1. tetragonal MnKP (P4/nmm, tetragonal): r2SCAN+rVV10 maximum integrated spin magnetization within an atomic sphere 3.88 μ_B [experiment: ordered moment = 3.96 μB (powder, for Mn, 12 K, neutron diffraction)]
2. EuPd2P2 (I4/mmm): r2SCAN maximum integrated spin magnetization within an atomic sphere 6.72 μ_B
3. quadruple perovskite Fe4Cu3LuO12: r2SCAN+U maximum integrated spin magnetization within an atomic sphere 3.89 μ_B
4. triclinic BaSrCmNbO6 (P-1, triclinic): r2SCAN maximum integrated spin magnetization within an atomic sphere 6.32 μ_B